DFT results

With r2SCAN meta-GGA, we obtain for AmGaO3 [No. 194] a volume of 13.3 Å³/atom. Calculations on Sn2Fe3Li5O10 [No. 2] with r2SCAN+U yield a volume of 9.8 Å³/atom. Calculations on AgTiTe3 [P21/m] with r2SCAN+rVV10 yield a volume of 27.7 Å³/atom. With r2SCAN meta-GGA, we obtain for CeTb3N4 [P2/c] a volume of 15.2 Å³/atom. Calculations on RuZr3 [No. 223] with MS2 yield a volume of 19.5 Å³/atom. Calculations on HfMn4B2 [Cmmm] with r2SCAN meta-GGA yield a volume of 11.4 Å³/atom. Calculations on AlCrMn [No. 129] with rMS-RPBEl yield a volume of 11.9 Å³/atom. With r2SCAN+rVV10, we obtain for Cs3Bi2I6Cl3 [P-3m1] a volume of 41.7 Å³/atom. Calculations on AlB2-type TiB2 [P6/mmm] (-2.25% uniaxial strain along [11-20]) with CHGNet 0.3.0 (machine-learned potential) yield a volume of 8.5 Å³/atom. In the lab, unstrained TiB2 (P6/mmm) shows a volume of 8.59 Å³/atom (diffraction). Calculations on SnURb2Se4 [No. 10] with r2SCAN+rVV10 yield a volume of 31.6 Å³/atom. With r2SCAN+rVV10, we obtain for C17H8AgF3N2O3S [P-1] a volume of 11.6 Å³/atom. With r2SCAN meta-GGA, we obtain for Zn2Cu2Ti2Zr [No. 12] a volume of 15.4 Å³/atom. Calculations on AuCoNa4O5 [No. 63] with r2SCAN+U yield a volume of 12.9 Å³/atom. When AuCoNa4O5 (P21/m) is measured, the volume is 12.99 Å³/atom (diffraction). With r2SCAN+U+rVV10, we obtain for CsW3Cl9 [P-3] a volume of 25.0 Å³/atom. With r2SCAN+rVV10, we obtain for BaLiSb [No. 194] a volume of 31.6 Å³/atom. When it is measured, the volume is 31.22 Å³/atom (293 K, diffraction). With r2SCAN meta-GGA, we obtain for Ni3Be2Zn [P-3m1] a volume of 9.8 Å³/atom. With r2SCAN meta-GGA, we obtain for Ni2Sr5BaO8 [No. 5] a volume of 16.0 Å³/atom. Calculations on Ce3Cu3Sb4 [I-43d] with r2SCAN meta-GGA yield a volume of 23.6 Å³/atom. Calculations on xenotime thulium phosphate with LAK yield a volume of 11.6 Å³/atom. Measurements on TmPO4 (I41/amd) find a volume of 11.62 Å³/atom (diffraction). Calculations on PtCuSe2 [No. 71] with r2SCAN+rVV10 yield a volume of 19.9 Å³/atom. With r2SCAN meta-GGA, we obtain for Zr5Co [Cm] a volume of 21.1 Å³/atom. Calculations on SrLi2Br4 [No. 91] with HSEsol yield a volume of 28.2 Å³/atom. Calculations on C13H8ClCuN5O [No. 11] with r2SCAN+rVV10 yield a volume of 10.0 Å³/atom. Calculations on CsLiSr2I6 [R3] with r2SCAN+rVV10 yield a volume of 45.0 Å³/atom. With r2SCAN meta-GGA, we obtain for RuZnSr2O5 [No. 36] a volume of 13.1 Å³/atom. Calculations on BeZn4S3Se2 [R3m] with DFT (PBEsol) yield a volume of 19.4 Å³/atom. Calculations on VNb5 [No. 65] with r2SCAN meta-GGA yield a volume of 17.5 Å³/atom. With r2SCAN+rVV10, we obtain for C14H8Cl2N2O [No. 2] a volume of 10.7 Å³/atom. Calculations on ordered Zr0.75Ti0.25N [No. 166] with DFT (PBEsol) yield a volume of 11.2 Å³/atom. Calculations on Al3Ga5Te3Se5 [No. 156] with SevenNet-l3i5+D3(BJ) (machine-learned potential) yield a volume of 27.2 Å³/atom. Calculations on CoMgSrN2 [No. 12] with r2SCAN meta-GGA yield a volume of 16.0 Å³/atom. Calculations on AuAg5Mg4 [No. 12] with r2SCAN meta-GGA yield a volume of 17.7 Å³/atom.